DFT results

hexagonal Mn3Sn (#194)
functional: r2SCAN+rVV10
ΔEf: -0.08 eV/atom

hexagonal TiMoS2Te2 (#187)
functional: HSE
calculated electronic band gap: 0.00 eV

rhombohedral Sr2CaAg9 (#166)
functional: r²SCAN
Sr 4d projected DOS at the Fermi level (states/eV per Sr atom): 0.72
Ca 3d projected DOS at the Fermi level (states/eV per Ca atom): 0.31
Ag 4d projected DOS at the Fermi level (states/eV per Ag atom): 0.040

(010)-oriented triclinic Be6PbGe5P12 surface (#1)
functional: r²SCAN
specific surface energy: 1.00 J/m^2

Bi3(TeO6)(BO3) (P63)
functional: r²SCAN
magnitude of CQ(B): 3.02 MHz
frequency of the uppermost B NQR line: 1.51 MHz
main component Vzz of the EFG tensor at Te: 2.24 ×10²¹ V/m²
Te quadrupolar asymmetry parameter ηQ: 0.00

HgSnCl6 (R-3)
functional: GGA-PBEsol
calculated smallest direct gap: 1.496 eV

cubic Ta3Mo5 (#229)
functional: r²SCAN
elastic stiffness C11: 442 GPa
elastic stiffness C12: 158 GPa
elastic stiffness C44: 80.4 GPa

orthorhombic gallium(II) oxide (GaO) (#71), at a temperature of 300 K
functional: r²SCAN
phonon thermal conductivity in the a direction inside one 100 nm grain: 8.2 W m⁻¹ K⁻¹
κL along b in a single 100 nm grain: 8.2 W m⁻¹ K⁻¹
κL ∥ c (within one 100 nm grain): 6.3 W m⁻¹ K⁻¹

Heusler Co2MnSi
functional: r²SCAN
zero-point volume expansion: 0.54 % of volume
mean atomic volume Vat (T = 300 K): 10.99 Å³ per atom
ρ(300 K): 7.59 g/cm^3
static-lattice bulk modulus: 236 GPa
bulk modulus K at T = 0 K: 231 GPa
bulk modulus K at T = 300 K: 227 GPa
lab value: volume = 11.09 Å³/atom (diffraction)

monoclinic Ce2AtBr5 (#6)
functional: r2SCAN+U
dNN(Ce–Br): 2.99 Å
dNN(Ce–At): 3.31 Å

TiO2(112) (I4_1/amd)/K2HgO2(001) interface, coincidence cell 2
functional: r2SCAN+rVV10 with HSE06 band edges
valence band offset of TiO2 with respect to K2HgO2: -2.71 eV
conduction band offset of TiO2 with respect to K2HgO2: -2.41 eV

orthorhombic MgNb2S4 (#58)
functional: r²SCAN
bulk modulus B: 94 GPa